| Formula | Symmetry | Case | Method | V/N [Å³/atom] | experiment |
|---|---|---|---|---|---|
| rocksalt BaSe | Fm-3m, No. 225 | - | DFT (LDA) | 34 | volume = 35.94 Å³/atom (diffraction) |
| LuBi | Pm-3m | - | DFT-r2SCAN | 28 | - |
| body-centered cubic Ba | - | at 1.5 GPa | revPBE | 58 | Ba (Im-3m) at ambient pressure: volume = 62.50 Å³/atom (5 K, diffraction) |
| PtCdIn | P4/nmm, No. 129 | - | DFT-r2SCAN | 22 | - |